Simulation summary

DFT (PBEsol) run on wurtzite ZnS in No. 186 finished: frequency of the lowest Γ-point optical mode (negative values denote imaginary frequencies) = 69.07 cm⁻¹, isotropic average of the lattice thermal conductivity tensor at 300 K = 40.98 W/mK, lattice contribution to the thermal conductivity normal to the c axis at 300 K = 41.05 W/mK, lattice thermal conductivity parallel to c (300 K) = 40.84 W/mK, κl,avg (300 K, no isotope scattering) = 46.69 W/mK; vs observed: ZnS (F-43m): thermal conductivity 27 W/(m K) (300 K); ZnS (cubic, F-43m): thermal conductivity 0.27 W/(cm K) (300 K); ZnS (wurtzite, P63mc): thermal conductivity 27 W/(m K) (in the basal plane)
r2SCAN meta-GGA run on hexagonal ordered Hf₀.₅Ti₀.₅N in No. 187 finished: frequency of the lowest Γ-point optical mode (negative values denote imaginary frequencies) = 186.0 cm⁻¹, 300 K lattice-scattering resistivity in the basal plane = 36.10 μΩ·cm, 300 K lattice-scattering resistivity along c = 14.60 μΩ·cm, dimensionless electron–phonon coupling λel-ph = 0.419, electron MFP at 300 K = 7.204 nm
DFT (PBEsol) run on cuprite (Cu₂O), external pressure of 5 GPa finished: frequency of the lowest Γ-point optical mode (negative values denote imaginary frequencies) = 59.44 cm⁻¹, birefringence Δn (ne − no) = 0.000
DFT-LDA run on tetragonal Al₂TaW in No. 123 finished: frequency of the lowest Γ-point optical mode (negative values denote imaginary frequencies) = 73.85 cm⁻¹